Calculated properties

When Sn2ZrF8 (C2/m) is calculated with DD-RSH-CAM, the calculated minimum direct band gap is 6.877 eV. In the lab, AgNbO3 (Pbcm) shows a band gap of 2.8 eV (polycrystal, UV-vis absorption). We ran DFT (r2SCAN) on AgNbO3 (C2/m) and found that its calculated minimum direct band gap is 2.411 eV. When ordered Si0.5Ge0.1Sn0.4 (I-4m2) (at 4 GPa) is calculated with hybrid DFT (HSE06), the calculated minimum direct band gap is 0.755 eV. When Ti3Si4C7 (R3m) (under biaxial strain of +2.4% in the (0001) plane) is calculated with WC, the calculated minimum direct band gap is 1.206 eV. When a two-dimensional structure of ScTl5S4 (C2/m) (number of layers: 1) is calculated with DFT (LDA), the calculated minimum direct band gap is 1.285 eV. We ran PBEsol+D3(BJ) on CsAgGeF6 (P312) and found that its calculated minimum direct band gap is 2.875 eV. When SrCaNCl (P63mc) is calculated with evGW@r2SCAN, the calculated minimum direct band gap is 4.063 eV. When Sc4As2Se3 (C2/m) is calculated with PBE0, the calculated minimum direct band gap is 1.607 eV.